Simulation summary

monoclinic Ga<sub>2</sub>S<sub>3</sub> (space group Cc, #9) / r2SCAN / C<sub>V</sub>,m at 50 K: 28.0 J/(mol K) / C<sub>V</sub>,m at 100 K: 60.5 J/(mol K) / C<sub>V</sub>,m at 200 K: 97.0 J/(mol K) / C<sub>V</sub>,m at 298 K: 110.5 J/(mol K) / C<sub>V</sub>,m at 600 K: 121.0 J/(mol K) / C<sub>V</sub>,m at 1000 K: 123.5 J/(mol K) [measured: heat capacity 25 cal/(mol K) (298 K)]
orthorhombic perovskite CaRuO<sub>3</sub> / r2SCAN / C<sub>V</sub>,m at 50 K: 10.0 J/(mol K) / C<sub>V</sub>,m at 100 K: 38.0 J/(mol K) / C<sub>V</sub>,m at 200 K: 80.0 J/(mol K) / C<sub>V</sub>,m at 298 K: 99.5 J/(mol K) / C<sub>V</sub>,m at 600 K: 117.5 J/(mol K) / C<sub>V</sub>,m at 1000 K: 122.0 J/(mol K)
gallium telluride (Ga<sub>2</sub>Te<sub>3</sub>) (space group I4<sub>1</sub>md, #109) / r2SCAN+rVV10 / C<sub>V</sub>,m at 50 K: 57.0 J/(mol K) / C<sub>V</sub>,m at 100 K: 92.5 J/(mol K) / C<sub>V</sub>,m at 200 K: 114.5 J/(mol K) / C<sub>V</sub>,m at 298 K: 120.0 J/(mol K) / C<sub>V</sub>,m at 600 K: 123.5 J/(mol K) / C<sub>V</sub>,m at 1000 K: 124.5 J/(mol K) [measured: Ga2Te3 (cubic zinc blende with disordered cation vacancies, F-43m): heat capacity 125.1 J/(mol K) (powder, 298 K, Tian-Calvet and relaxation calorimetry)]
PrVO4 (space group I41/amd) / r2SCAN / C<sub>V</sub>,m at 50 K: 19.2 J/(mol K) / C<sub>V</sub>,m at 100 K: 52.8 J/(mol K) / C<sub>V</sub>,m at 200 K: 91.8 J/(mol K) / C<sub>V</sub>,m at 298 K: 111.6 J/(mol K) / C<sub>V</sub>,m at 600 K: 136.2 J/(mol K) / C<sub>V</sub>,m at 1000 K: 144.6 J/(mol K)
zinc manganese selenide (Zn<sub>4</sub>MnSe<sub>5</sub>) (space group R3m, #160) / r2SCAN / C<sub>V</sub>,m at 50 K: 84 J/(mol K) / C<sub>V</sub>,m at 100 K: 166 J/(mol K) / C<sub>V</sub>,m at 200 K: 222 J/(mol K) / C<sub>V</sub>,m at 298 K: 237 J/(mol K) / C<sub>V</sub>,m at 600 K: 246 J/(mol K) / C<sub>V</sub>,m at 1000 K: 248 J/(mol K)
RbHoO2 (space group R-3m) / r2SCAN / C<sub>V</sub>,m at 50 K: 23.6 J/(mol K) / C<sub>V</sub>,m at 100 K: 48.0 J/(mol K) / C<sub>V</sub>,m at 200 K: 76.0 J/(mol K) / C<sub>V</sub>,m at 298 K: 86.8 J/(mol K) / C<sub>V</sub>,m at 600 K: 96.4 J/(mol K) / C<sub>V</sub>,m at 1000 K: 98.4 J/(mol K)
Fe3VSe4 (space group P-4) / r2SCAN / C<sub>V</sub>,m at 50 K: 57.6 J/(mol K) / C<sub>V</sub>,m at 100 K: 117.6 J/(mol K) / C<sub>V</sub>,m at 200 K: 169.6 J/(mol K) / C<sub>V</sub>,m at 298 K: 184.8 J/(mol K) / C<sub>V</sub>,m at 600 K: 196.0 J/(mol K) / C<sub>V</sub>,m at 1000 K: 198.4 J/(mol K)
barium manganese ruthenium oxide (Ba<sub>3</sub>MnRu<sub>2</sub>O<sub>9</sub>) (space group P-3m1, #164) / r2SCAN+U / C<sub>V</sub>,m at 50 K: 58 J/(mol K) / C<sub>V</sub>,m at 100 K: 150 J/(mol K) / C<sub>V</sub>,m at 200 K: 260 J/(mol K) / C<sub>V</sub>,m at 298 K: 309 J/(mol K) / C<sub>V</sub>,m at 600 K: 354 J/(mol K) / C<sub>V</sub>,m at 1000 K: 368 J/(mol K)
strontium gallium phosphide (SrGa<sub>2</sub>P<sub>2</sub>) (space group P6<sub>3</sub>/mmc, #194) / r2SCAN / C<sub>V</sub>,m at 50 K: 30.5 J/(mol K) / C<sub>V</sub>,m at 100 K: 69.0 J/(mol K) / C<sub>V</sub>,m at 200 K: 103.5 J/(mol K) / C<sub>V</sub>,m at 298 K: 114.5 J/(mol K) / C<sub>V</sub>,m at 600 K: 122.0 J/(mol K) / C<sub>V</sub>,m at 1000 K: 123.5 J/(mol K)
rock salt RbF (space group Fm-3m, #225) / r2SCAN / C<sub>V</sub>,m at 50 K: 20.6 J/(mol K) / C<sub>V</sub>,m at 100 K: 36.8 J/(mol K) / C<sub>V</sub>,m at 200 K: 45.8 J/(mol K) / C<sub>V</sub>,m at 298 K: 48.0 J/(mol K) / C<sub>V</sub>,m at 600 K: 49.4 J/(mol K) / C<sub>V</sub>,m at 1000 K: 49.8 J/(mol K) [measured: heat capacity 50.5 J/(mol K) (B1, 298.15 K)]
CoAl<sub>4</sub>B<sub>2</sub>O<sub>10</sub> (space group P2<sub>1</sub>/c, #14) / r2SCAN+U / C<sub>V</sub>,m at 50 K: 8 J/(mol K) / C<sub>V</sub>,m at 100 K: 53 J/(mol K) / C<sub>V</sub>,m at 200 K: 168 J/(mol K) / C<sub>V</sub>,m at 298 K: 253 J/(mol K) / C<sub>V</sub>,m at 600 K: 362 J/(mol K) / C<sub>V</sub>,m at 1000 K: 400 J/(mol K)
niobium sulfide (Nb<sub>21</sub>S<sub>8</sub>) (space group I4/m, #87) / r2SCAN / C<sub>V</sub>,m at 50 K: 133 J/(mol K) / C<sub>V</sub>,m at 100 K: 377 J/(mol K) / C<sub>V</sub>,m at 200 K: 589 J/(mol K) / C<sub>V</sub>,m at 298 K: 655 J/(mol K) / C<sub>V</sub>,m at 600 K: 705 J/(mol K) / C<sub>V</sub>,m at 1000 K: 716 J/(mol K)
ordered Sb<sub>2</sub>Se<sub>2.25</sub>S<sub>0.75</sub> (space group P-1, #2) / r2SCAN+rVV10 / C<sub>V</sub>,m at 50 K: 54.5 J/(mol K) / C<sub>V</sub>,m at 100 K: 92.5 J/(mol K) / C<sub>V</sub>,m at 200 K: 114.5 J/(mol K) / C<sub>V</sub>,m at 298 K: 120.0 J/(mol K) / C<sub>V</sub>,m at 600 K: 123.5 J/(mol K) / C<sub>V</sub>,m at 1000 K: 124.5 J/(mol K)
Pb2Bi2Te5 (space group P-3m1) / r2SCAN+rVV10 / C<sub>V</sub>,m at 50 K: 146.7 J/(mol K) / C<sub>V</sub>,m at 100 K: 198.9 J/(mol K) / C<sub>V</sub>,m at 200 K: 217.8 J/(mol K) / C<sub>V</sub>,m at 298 K: 221.4 J/(mol K) / C<sub>V</sub>,m at 600 K: 224.1 J/(mol K) / C<sub>V</sub>,m at 1000 K: 224.1 J/(mol K)
rubidium copper bromide (RbCuBr<sub>3</sub>) (space group I4/mmm, #139) / r2SCAN+rVV10 / C<sub>V</sub>,m at 50 K: 75.5 J/(mol K) / C<sub>V</sub>,m at 100 K: 104.5 J/(mol K) / C<sub>V</sub>,m at 200 K: 118.5 J/(mol K) / C<sub>V</sub>,m at 298 K: 121.5 J/(mol K) / C<sub>V</sub>,m at 600 K: 124.0 J/(mol K) / C<sub>V</sub>,m at 1000 K: 124.5 J/(mol K)
lithium strontium phosphide (LiSrP) (space group P6<sub>3</sub>/mmc, #194) / r2SCAN / C<sub>V</sub>,m at 50 K: 17.1 J/(mol K) / C<sub>V</sub>,m at 100 K: 38.4 J/(mol K) / C<sub>V</sub>,m at 200 K: 59.4 J/(mol K) / C<sub>V</sub>,m at 298 K: 66.9 J/(mol K) / C<sub>V</sub>,m at 600 K: 72.6 J/(mol K) / C<sub>V</sub>,m at 1000 K: 74.1 J/(mol K)
Ca<sub>9</sub>O<sub>2</sub>F<sub>14</sub> (space group P-3, #147) / r2SCAN / C<sub>V</sub>,m at 50 K: 72 J/(mol K) / C<sub>V</sub>,m at 100 K: 252 J/(mol K) / C<sub>V</sub>,m at 200 K: 462 J/(mol K) / C<sub>V</sub>,m at 298 K: 540 J/(mol K) / C<sub>V</sub>,m at 600 K: 600 J/(mol K) / C<sub>V</sub>,m at 1000 K: 615 J/(mol K)
lanthanum scandium titanium oxide (La<sub>2</sub>ScTiO<sub>6</sub>) (space group P2<sub>1</sub>/c, #14) / r2SCAN+U / C<sub>V</sub>,m at 50 K: 33 J/(mol K) / C<sub>V</sub>,m at 100 K: 87 J/(mol K) / C<sub>V</sub>,m at 200 K: 167 J/(mol K) / C<sub>V</sub>,m at 298 K: 203 J/(mol K) / C<sub>V</sub>,m at 600 K: 236 J/(mol K) / C<sub>V</sub>,m at 1000 K: 244 J/(mol K)
Cr<sub>4</sub>GeSe<sub>8</sub> (space group F-43m, #216) / r2SCAN / C<sub>V</sub>,m at 50 K: 87 J/(mol K) / C<sub>V</sub>,m at 100 K: 199 J/(mol K) / C<sub>V</sub>,m at 200 K: 281 J/(mol K) / C<sub>V</sub>,m at 298 K: 303 J/(mol K) / C<sub>V</sub>,m at 600 K: 318 J/(mol K) / C<sub>V</sub>,m at 1000 K: 322 J/(mol K)
melilite-type Sr<sub>2</sub>CuSi<sub>2</sub>O<sub>7</sub> / r2SCAN / C<sub>V</sub>,m at 50 K: 48 J/(mol K) / C<sub>V</sub>,m at 100 K: 106 J/(mol K) / C<sub>V</sub>,m at 200 K: 175 J/(mol K) / C<sub>V</sub>,m at 298 K: 215 J/(mol K) / C<sub>V</sub>,m at 600 K: 269 J/(mol K) / C<sub>V</sub>,m at 1000 K: 287 J/(mol K)
quartz-type BPO<sub>4</sub> (space group P3<sub>1</sub>21, #152) / r2SCAN / C<sub>V</sub>,m at 100 K: 22.8 J/(mol K) / C<sub>V</sub>,m at 200 K: 54.0 J/(mol K) / C<sub>V</sub>,m at 298 K: 78.6 J/(mol K) / C<sub>V</sub>,m at 600 K: 119.4 J/(mol K) / C<sub>V</sub>,m at 1000 K: 136.8 J/(mol K)
Cu2ZrIn (space group Fm-3m) / r2SCAN / C<sub>V</sub>,m at 50 K: 35.6 J/(mol K) / C<sub>V</sub>,m at 100 K: 72.0 J/(mol K) / C<sub>V</sub>,m at 200 K: 91.2 J/(mol K) / C<sub>V</sub>,m at 298 K: 96.0 J/(mol K) / C<sub>V</sub>,m at 600 K: 98.8 J/(mol K) / C<sub>V</sub>,m at 1000 K: 99.6 J/(mol K)
calcium silver scandium fluoride (CaAgScF<sub>6</sub>) (space group P4<sub>2</sub>nm, #102) / r2SCAN / C<sub>V</sub>,m at 50 K: 54.0 J/(mol K) / C<sub>V</sub>,m at 100 K: 109.8 J/(mol K) / C<sub>V</sub>,m at 200 K: 171.0 J/(mol K) / C<sub>V</sub>,m at 298 K: 196.2 J/(mol K) / C<sub>V</sub>,m at 600 K: 216.9 J/(mol K) / C<sub>V</sub>,m at 1000 K: 221.4 J/(mol K)
PbHfS3 (space group Pnma) / r2SCAN+rVV10 / C<sub>V</sub>,m at 50 K: 40.0 J/(mol K) / C<sub>V</sub>,m at 100 K: 74.0 J/(mol K) / C<sub>V</sub>,m at 200 K: 105.5 J/(mol K) / C<sub>V</sub>,m at 298 K: 115.5 J/(mol K) / C<sub>V</sub>,m at 600 K: 122.5 J/(mol K) / C<sub>V</sub>,m at 1000 K: 124.0 J/(mol K)
Ba2Cu3VS6 (space group C2/c) / r2SCAN / C<sub>V</sub>,m at 50 K: 108 J/(mol K) / C<sub>V</sub>,m at 100 K: 184 J/(mol K) / C<sub>V</sub>,m at 200 K: 251 J/(mol K) / C<sub>V</sub>,m at 298 K: 274 J/(mol K) / C<sub>V</sub>,m at 600 K: 293 J/(mol K) / C<sub>V</sub>,m at 1000 K: 296 J/(mol K)
sodium indium tungsten oxide (NaInW<sub>2</sub>O<sub>8</sub>) (space group P2/c, #13) / r2SCAN / C<sub>V</sub>,m at 50 K: 37 J/(mol K) / C<sub>V</sub>,m at 100 K: 98 J/(mol K) / C<sub>V</sub>,m at 200 K: 179 J/(mol K) / C<sub>V</sub>,m at 298 K: 223 J/(mol K) / C<sub>V</sub>,m at 600 K: 274 J/(mol K) / C<sub>V</sub>,m at 1000 K: 289 J/(mol K)
Ba2CrMoO6 (space group I4/mmm) / r2SCAN+U / C<sub>V</sub>,m at 50 K: 29 J/(mol K) / C<sub>V</sub>,m at 100 K: 85 J/(mol K) / C<sub>V</sub>,m at 200 K: 164 J/(mol K) / C<sub>V</sub>,m at 298 K: 201 J/(mol K) / C<sub>V</sub>,m at 600 K: 235 J/(mol K) / C<sub>V</sub>,m at 1000 K: 244 J/(mol K)
Bi2 Fe1 O6 Sn1 (space group P2<sub>1</sub>/c) / r2SCAN+U / C<sub>V</sub>,m at 50 K: 48 J/(mol K) / C<sub>V</sub>,m at 100 K: 104 J/(mol K) / C<sub>V</sub>,m at 200 K: 176 J/(mol K) / C<sub>V</sub>,m at 298 K: 208 J/(mol K) / C<sub>V</sub>,m at 600 K: 238 J/(mol K) / C<sub>V</sub>,m at 1000 K: 245 J/(mol K)
intermetallic Y<sub>4</sub>RuCd (space group F-43m, #216) / r2SCAN / C<sub>V</sub>,m at 50 K: 73.8 J/(mol K) / C<sub>V</sub>,m at 100 K: 121.2 J/(mol K) / C<sub>V</sub>,m at 200 K: 141.6 J/(mol K) / C<sub>V</sub>,m at 298 K: 145.8 J/(mol K) / C<sub>V</sub>,m at 600 K: 148.8 J/(mol K) / C<sub>V</sub>,m at 1000 K: 149.4 J/(mol K)
cesium erbium cadmium telluride (CsErCdTe<sub>3</sub>) (space group Cmcm, #63) / r2SCAN+rVV10 / C<sub>V</sub>,m at 50 K: 90.0 J/(mol K) / C<sub>V</sub>,m at 100 K: 128.4 J/(mol K) / C<sub>V</sub>,m at 200 K: 143.4 J/(mol K) / C<sub>V</sub>,m at 298 K: 147.0 J/(mol K) / C<sub>V</sub>,m at 600 K: 148.8 J/(mol K) / C<sub>V</sub>,m at 1000 K: 149.4 J/(mol K)
B1 HoN / r2SCAN / C<sub>V</sub>,m at 50 K: 9.0 J/(mol K) / C<sub>V</sub>,m at 100 K: 21.0 J/(mol K) / C<sub>V</sub>,m at 200 K: 35.4 J/(mol K) / C<sub>V</sub>,m at 298 K: 41.8 J/(mol K) / C<sub>V</sub>,m at 600 K: 47.6 J/(mol K) / C<sub>V</sub>,m at 1000 K: 49.0 J/(mol K)
SrHPO<sub>3</sub>·H<sub>2</sub>O (space group P2<sub>1</sub>/c, #14) / r2SCAN+rVV10 / C<sub>V</sub>,m at 50 K: 27.0 J/(mol K) / C<sub>V</sub>,m at 100 K: 62.1 J/(mol K) / C<sub>V</sub>,m at 200 K: 99.9 J/(mol K) / C<sub>V</sub>,m at 298 K: 125.1 J/(mol K) / C<sub>V</sub>,m at 600 K: 168.3 J/(mol K) / C<sub>V</sub>,m at 1000 K: 191.7 J/(mol K)